DFT-r2SCAN run on BaPt2In2 (P4/nmm, #129) finished: ε2 at 0.5 eV excluding the intraband (Drude) term = 62, ε2 at 0.75 eV excluding the intraband (Drude) term = 42, ε2 at 1 eV excluding the intraband (Drude) term = 33, ε2 at 1.25 eV excluding the intraband (Drude) term = 27, ε2 at 1.5 eV excluding the intraband (Drude) term = 22, ε2 at 2 eV excluding the intraband (Drude) term = 12
r²SCAN+SOC run on AgBi2RhO6 (R3, #146) (remark: The undoped crystal's own electrons and holes change the coefficient by 10 μV/K or more up to 10¹⁹ per cm³ at 300 K, up to 10²⁰ at 600 K and up to 10²¹ at 900 K, and the second set's often at heavier doping and lower temperature too. Those values, of which some even have their sign reversed, hang on the gap, and on giving electrons and holes the same relaxation time. r2SCAN usually makes a gap too narrow. HSE06 gives these bands a gap of 0.86 eV) finished: intrinsic Seebeck coefficient along the a axis at 300 K = -105 μV/K, intrinsic Seebeck coefficient along the a axis at 600 K = -96 μV/K, intrinsic Seebeck coefficient along the a axis at 900 K = -90 μV/K, c-axis Seebeck coefficient αc (undoped, T = 300 K) = -274 μV/K, c-axis Seebeck coefficient αc (undoped, T = 600 K) = -165 μV/K, c-axis Seebeck coefficient αc (undoped, T = 900 K) = -132 μV/K
rev-vdW-DF2 run on Rh (Fm-3m) finished: modulus of elasticity in shear (isotropic) = 160 GPa, E (polycrystalline average) = 402 GPa, Poisson's ratio (polycrystalline average) = 0.256, single-crystal elastic constant C11 = 434 GPa, single-crystal elastic constant C12 = 194 GPa, single-crystal elastic constant C13 = 194 GPa [lab value: shear modulus 147 GPa (fcc), Young's modulus 386 GPa (fcc), Poisson's ratio 0.26 (fcc, 293 K), C11 412.6 GPa (single crystal, 300 K), C12 194 GPa (single crystal)]
DFT-r2SCAN run on CuHgFeS3 (C2, #5) finished: largest site-resolved magnetic moment = 3.45 μ_B, net magnetization = 0.00 T, E(lowest non-FM order) − E(FM) = -220 meV per magnetic atom
HSE06 with spin-orbit coupling where it matters, averaged at 300 K, over all directions run on ZrNbVWO10 (P2, #3), carriers: holes finished: HSE06 mean hole effective mass mh* = 0.77 m0
DFT-r2SCAN run on Y2Sn (Pnma, #62) finished: worst-axis resistivity scaling figure of merit ρ0 × λ = 105 ×10⁻¹⁶ Ω m²
DFT-r2SCAN run on Pd5Cu5Au2 (C2/m, #12) finished: PDOS(EF) of palladium 4d orbitals per eV per atom of Pd = 0.42, PDOS(EF) of copper 3d orbitals per eV per atom of Cu = 0.13, PDOS(EF) of gold 5d orbitals per eV per atom of Au = 0.10
PET-OMat-S (machine-learned potential) run on Sr2CaGaN3 (P4/mmm, #123), +3.6% [110]/[001] shear strain (remark: without LO-TO splitting) finished: top zone-centre optical mode = 769 cm⁻¹
HSE06+SOC run on In6WO12 (R-3, #148), hole transport (remark: The holes are so heavy that they may hop rather than move in bands, which the calculation assumes) finished: (PF/τ)_max (300 K) = 11 ×10¹⁰ W/(m K² s), (PF/τ)_max (600 K) = 14 ×10¹⁰ W/(m K² s), (PF/τ)_max (900 K) = 16 ×10¹⁰ W/(m K² s)
r²SCAN+rVV10 run on CsTl2NbS4 (I-42m, #121) finished: energy above the convex hull = 19 meV per atom, cohesive energy Ec = 4.07 eV atom⁻¹, density ρ = 5.19 g/cm³, formation energy per atom including spin-orbit coupling = -0.967 eV atom⁻¹
DFT-r2SCAN run on rubidium fluorosulfite (P2_1/m, #11) finished: dE_g/dP = -71.9 meV/GPa, calculated V(dE_g/dV) = 1.23 eV, calculated aV (lowest direct gap) = 1.23 eV, bulk modulus (K) = 17.2 GPa
PET-MAD-S 1.6 (machine-learned potential) run on A15 Mo3Sn (Pm-3n), -1.6% biaxial strain in the (110) plane finished: lowest zone-centre optic mode frequency (negative when imaginary) = 107.4 cm⁻¹